Within hybrid DFT (HSE06), the point defect Y_La in a-La₀.₁₈₁₈Si₀.₁₈₁₈O₀.₆₃₆₄ (mean over sites) (remark: this method missed its lab check; a learned potential made the glass; only 2 of 6 sites gave a value) is found to have a vertical CTL (+1 → 0) vs. VBM of 2.52 eV, an Ec − E_vert(+1→0) of 3.53 eV, a vertical CTL (-1 → 0) vs. VBM of 4.39 eV and an Ec − E_vert(-1→0) of 1.64 eV. Ir5CoAl4 (space group P4/mmm) (+1% biaxial strain in the (001) plane) was studied in SOGGA11, where its magnetic moment per atom equals 0.28 μB per atom. As measured, CaO (Fm-3m) has a bulk modulus of 111.2 GPa (powder). Within DFT (r2SCAN), rock-salt calcium oxide (space group No. 225) is found to have an incompressibility of 117 GPa. Measurements on CuGaSe2 (I-42d) find a band gap of 1.7 eV (chalcopyrite, direct). copper gallium diselenide (space group No. 122) was studied in dielectric-dependent hybrid r2SCAN, where its calculated band gap Eg with spin–orbit coupling (SOC) equals 1.35 eV. Within hybrid DFT (HSE06), Ca₄BiNTe (space group No. 63) is found to have a calculated bandgap of 1.31 eV. Within DFT (r2SCAN), ordered Hf₀.₇₅Ti₀.₂₅S₂ (space group No. 166) is found to have a r2SCAN gap without SOC of 0.86 eV. BaMg2AsBi (space group P3m1) was studied in DFT (r2SCAN), where its energy measured from that of the Cm ordering with an unlike-pair fraction of 50% equals 0.000 meV atom⁻¹. As measured, PtCu3 (Pm-3m) has a resistivity of 2.7 μΩ cm (298 K, ordered, phonon part only). PtCu₃ (space group No. 221) was studied in PBEsol + SOC, where its electron-phonon resistivity at 300 K equals 4.3 μΩ cm. Within r2SCAN+rVV10, Y₂BiSb(101̄4) (space group No. 166) (top layer Y₂BiSb, then Y₂BiSb) is found to have a surface formation energy of 0.72 J m⁻². ordered Ga₀.₅Al₀.₅S (space group No. 15) was studied in r2SCAN+rVV10, where its energy separation between the two highest valence bands equals 0.33 eV. BaGeTeO6 (space group P-6c2) was studied in hybrid DFT (HSE06), where its calculated minimum direct energy gap equals 5.30 eV and its bandgap calculated with spin–orbit coupling (SOC) equals 4.99 eV. Within DFT (r2SCAN), Ba2Pd6As3 (space group P-62m) is found to have a minimum Pd–As interatomic distance of 2.50 Å and a minimum Ba–Pd interatomic distance of 3.17 Å. Nb2MoZn6 (space group I4/mmm) was studied in DFT (r2SCAN), where its formation energy per atom equals -0.04 eV per atom. Within r2SCAN+rVV10, C2/c Nb2O5(100) on P42/mnm MoO2(101) (remark: this method missed its lab check) is found to have a static dielectric constant κ of the film's parent bulk crystal perpendicular to the interface of 39.3 and a bulk high-frequency dielectric constant of the film material along the film normal of 5.78. Within DFT (r2SCAN), Sc₆Sn₂CN (space group No. 123) is found to have a wavelength at the reflectance minimum of 610 nm and a reflectivity at the dip of 36 %. Within DFT (r2SCAN), MnP-type zirconium monotelluride (at 600 K) (remark: metallic, and in good metals electrons carry most of the heat; by r2SCAN, their part is 9.1 W/(m K) at 300 K; the lattice part leaves out scattering by electrons, so may be too high) is found to have a κL of 3.5 W/(m·K), a lattice thermal conductivity κl in the absence of isotopic disorder of 3.5 W/(m·K), a lattice thermal conductivity at a grain size of 100 nm of 2.7 W/(m·K), a lattice thermal diffusivity of 2.1 mm²/s, a constant-volume volumetric heat capacity ρc_v of 1.65 MJ/(m³ K) and an anharmonic linewidth/frequency (heat-capacity-weighted, %) of 1.6. Within r2SCAN+rVV10, aluminum(111) on TaN-terminated ditantalum nitride (112̄1) (remark: this method failed its lab check) is found to have a W_sep of 3.06 J m⁻², a work of adhesion (capped at twice the metal surface energy) of 2.06 J m⁻² and a contact angle θ of 0 °. Within r2SCAN+rVV10, C₂H₇CeO₈S (space group No. 2) is found to have a modulus of rigidity (G) of 20.9 GPa, an elastic modulus (E) of 54.7 GPa, a Poisson's ratio σ of 0.31, a density ρ of 3.03 g/cm3, a bulk modulus B of 46.0 GPa and a universal elastic anisotropy index of 1.2. Within DFT (r2SCAN), Na6O(AsO4)Cl (space group F-43m) is found to have an electron band mass of 0.45 m0. Within DFT (r2SCAN), EuTa2S6 (space group P21/c) is found to have a formation energy per atom of -1.40 eV per atom. Al on Mg's site in Mg2HgZnS4 (space group I-42m) (in the growth that favours it most) was studied in r2SCAN with HSE06 band edges (remark: further charges may be stable), where its defect formation energy at the valence band maximum (q = +1) equals -1.64 eV and its defect formation energy at the valence band maximum (q = -1) equals 4.49 eV. Within r2SCAN+rVV10, NaAg₂SeCl₈ (space group No. 10) is found to have a magnetic moment per atom of 0.00 μB per atom. ZrCrAl (space group No. 38) was studied in DFT (r2SCAN), where its magnetic moment per atom equals 0.34 μB per atom. Experimentally, TaC (Fm-3m) has a = 4.454 Å (cubic). Within r2SCAN-L, rock-salt TaC (space group Fm-3m) is found to have a lattice constant a of 4.476 Å.